Computed values

Ti2TaAl3 in Pmmm; DFT-PBEsol; density of states within about 0.2 eV of the Fermi level: 0.647 states/eV per atom; shear modulus (Hill average): 76.48 GPa; Young's modulus (Hill average): 192.9 GPa; Drude plasma energy (mean over directions): 4.481 eV; resistivity times mean free path, ρλ (mean over directions): 11.58 10⁻¹⁶ Ω m²; Poisson's ratio (Hill average): 0.261
Hf3C2Sb in P63/mmc, -1.5% biaxial strain in the (0001) plane; BEEF-vdW; volume: 15.5 Å³ per atom
B3Be2KO7 in C2/c, #15; DFT-r2SCAN; rms displacement along one axis at 298 K (K): 0.116 Å; rms displacement along one axis at 298 K (Be): 0.084 Å; rms displacement along one axis at 298 K (B): 0.087 Å; rms displacement along one axis at 298 K (O): 0.099 Å
K2MnSnTe4 in I-42m, #121; r2SCAN+rVV10; nearest neighbours (Sn–Te): 2.77 Å; nearest neighbours (Mn–Te): 2.78 Å; nearest neighbours (K–K): 3.60 Å
HgNd2O4 in C2/m, #12, at a temperature of 600 K; DFT-r2SCAN; median free path (heat carriers): 34 nm; median speed (heat carriers): 2.2 km/s; median lifetime (heat carriers): 15 ps
Br6Cs2KPu in Fm-3m, #225; r2SCAN+rVV10; energy above hull: 36 meV/atom; cohesive energy: 3.51 eV/atom; density: 4.17 g/cm³; formation energy with spin-orbit coupling: -1.989 eV/atom
C49 Si2Zr; DFT-PBE; lattice constant a: 3.703 Å; lattice constant b: 14.795 Å; lattice constant c: 3.679 Å [expt.: a = 3.697, b = 14.74, c = 3.666 Å (powder, Debye-Scherrer X-ray diffraction, on the paper's own axes)]
CsH2IS in Pmma, #51, keeping the RbH2SI lattice; DFT-r2SCAN (remark: without LO-TO splitting); highest zone-center phonon frequency: 2503 cm⁻¹
AlCu2Ta in P4/mmm, #123; DFT-PBEsol; elastic Debye temperature: 370.7 K
BaMoO4 in C2/m; DFT-r2SCAN; mean electron effective mass: 12.00 electron masses
L10 IrV; PBEsol+DMFT; largest lasting moment of a d shell in the paramagnet: 0.327 μB; largest instantaneous moment of a d shell: 1.872 μB; mass enhancement of the quasiparticles: 1.278
Cd2MgSe4Zn in I-4, #82; r2SCAN + SOC; undoped Seebeck coefficient (a, 900 K): -677 μV/K; undoped Seebeck coefficient (c, 900 K): -668 μV/K
As2Ba2OPb2 in I4/mmm, #139; DFT (LDA); density of states within about 0.2 eV of the Fermi level: 0.149 states/eV per atom
TiFe2Rh in F-43m; DFT-r2SCAN; wavelength (dip in reflectance): 390 nm; reflectance (dip in reflectance): 53 %
Al3O8Pb2Sm in Pn-3m, #224, samarium antisite on the lead site; r2SCAN with HSE06 band edges (remark: further charges may be stable; The perfect crystal gains by a distortion that a defect or a carrier set off in another calculation, so it is probably unstable at 0 K, and these numbers are for the undistorted form; 4f levels left out); transition level above valence band (+1/0): 3.47 eV; transition level below conduction band (+1/0): 0.60 eV
MoN4Sr3(001) surface in C2/c, #15, top layer Sr, then N, from the bulk band edges; DFT-HSE06; surface electron affinity: 0.55 eV